DFT results

Calculations on holes in the valence band of NaVO$_{2}$F$_{2}$ in P2$_{1}$, #4 with HSE06 + SOC yield a Seebeck coefficient at 600 K and a carrier concentration of 1e+18 cm⁻³ of 794 μV K⁻¹, a Seebeck coefficient at 600 K and a carrier concentration of 1e+19 cm⁻³ of 596 μV K⁻¹, a Seebeck coefficient at 600 K and a carrier concentration of 1e+20 cm⁻³ of 397 μV K⁻¹ and a Seebeck coefficient at 600 K and a carrier concentration of 1e+21 cm⁻³ of 194 μV K⁻¹.
Calculations on Ca2Ge in Pnma with r2SCAN yield a root-mean-square displacement of Ca along one axis at 0 K of 0.057 angstrom and a root-mean-square displacement of Ge along one axis at 0 K of 0.047 angstrom.
With r2SCAN, we obtain for MgTi$_{4}$SnC$_{2}$ in P-6m2, #187 an imaginary dielectric function ε$_{2}$ (interband only) at 0.5 eV of 61, an imaginary dielectric function ε$_{2}$ (interband only) at 0.75 eV of 43, an imaginary dielectric function ε$_{2}$ (interband only) at 1 eV of 33, an imaginary dielectric function ε$_{2}$ (interband only) at 1.25 eV of 22, an imaginary dielectric function ε$_{2}$ (interband only) at 1.5 eV of 18 and an imaginary dielectric function ε$_{2}$ (interband only) at 2 eV of 16.
Calculations on H in an interstitial position in ZnSiAsP in I2$_{1}$2$_{1}$2$_{1}$, #24 (under the most favorable growth conditions for the defect) with r²SCAN with HSE06 band edges yield an E$_{form}$ (E$_{F}$ at midgap) of 1.71 eV.
Calculations on Pd$_{4}$GeSi in Pnma, #62 with r2SCAN yield a ρ × λ (worst axis) of 26.4 ×10⁻¹⁶ Ω m².
Calculations on Ga2GeS in I-42d with r²SCAN + SOC (remark: The undoped crystal's own electrons and holes change the coefficient by 10 μV/K or more up to 10¹⁸ per cm³ at 900 K, and the second set's often at heavier doping and lower temperature too. Those values hang on the gap, and on giving electrons and holes the same relaxation time. r2SCAN usually makes a gap too narrow. HSE06 gives these bands a gap of 1.54 eV) yield an intrinsic Seebeck coefficient at 900 K of -491 μV K⁻¹.
Calculations on FeAsO$_{4}$ (ferric arsenate) in P2/c, #13 with r²SCAN+U yield a maximum on-site magnetic moment of 3.99 μ_B, a magnetization of 0.00 T and an E(lowest non-FM order) − E(FM) of -22.6 meV per magnetic atom. As measured, FeAsO4 (P21/c) has an ordered moment of 4.01 μB (for Fe, 4.2 K, time-of-flight neutron powder diffraction).
With r²SCAN+rVV10, we obtain for Ca$_{8}$Bi$_{3}$Sb$_{3}$ in C2, #5 (temp. 300 K) (remark: metallic, and in good metals electrons carry most of the heat; the lattice part leaves out scattering by electrons, so may be too high) a lattice heat conductivity of 1.0 W m-1 K-1, a lattice thermal conductivity without isotope scattering of 1.0 W m-1 K-1, a lattice thermal conductivity κ$_{L}$ for 100 nm grains of 0.80 W m-1 K-1, a thermal diffusivity due to phonons of 0.77 mm²/s, a C$_{V}$/V of 1.31 MJ/(m³ K) and a heat-capacity-weighted anharmonic linewidth-to-frequency ratio in percent of 2.7.
With r2SCAN, we obtain for La3Ni3Sn in P63/m a magnitude of the Ni quadrupole coupling constant of 11.3 MHz, a highest pure quadrupole resonance frequency of nickel of 6.08 MHz, a principal component of the electric field gradient at the tin site of 16.7 ×10²¹ V/m² and a η$_{Q}$(Sn) of 0.00.
Calculations on K$_{3}$GaTe$_{3}$ in P2$_{1}$/c, #14 with r²SCAN+rVV10 yield a ΔE(VB1–VB2) of 0.00 eV.
Calculations on Ba$_{2}$Pt$_{3}$AgZn$_{4}$ in P-4m2, #115 with r2SCAN yield a single-crystal elastic constant C11 of 119 GPa, a single-crystal elastic constant C12 of 45.3 GPa, a single-crystal elastic constant C13 of 74.6 GPa, a single-crystal elastic constant C33 of 111 GPa, a single-crystal elastic constant C44 of 26.4 GPa and a single-crystal elastic constant C66 of 13.4 GPa.
With r²SCAN with HSE06 band edges, we obtain for a Fe-on-Ti substitution in Ruddlesden–Popper Nd$_{2}$Ti$_{2}$O$_{5}$S$_{2}$ (remark: further charges may be stable) a ZPL energy for hole capture by the -2 charge state of 1.50 eV, a lattice relaxation energy for hole capture by the -2 charge state of 0.45 eV, a mean phonon energy of the q → q + 1 hole-capture transition with q = -2 of 82 meV, a lower-bound estimate of the Huang–Rhys parameter S for hole trapping in charge state -2 of 5.5, a ΔE$_{b}$ (classical, nonradiative hole capture, q = -2) of 0.62 eV and a free-to-bound emission peak (radiative hole capture, initial q = -2) of 1.06 eV.
Calculations on the (10-13) surface of SrBeSi in P6$_{3}$/mmc, #194 with r2SCAN yield a specific surface energy of 1.07 J/m2.
With r2SCAN, we obtain for hexagonal MnPtGa in P6$_{3}$/mmc, #194 a bulk modulus B of 150 GPa.
Calculations on VMo2PtTe8 in P2/m with rev-vdW-DF2 yield a net spin moment of 0.13 μB per atom.
With r2SCAN, we obtain for Sr$_{3}$Pt$_{8}$Ge in R3m, #160 a principal component of the electric field gradient at the germanium site of -10.4 ×10²¹ V/m², a η$_{Q}$(Ge) of 0.00, a magnitude of the Ge quadrupole coupling constant of 49.3 MHz and a highest pure quadrupole resonance frequency of germanium of 8.22 MHz.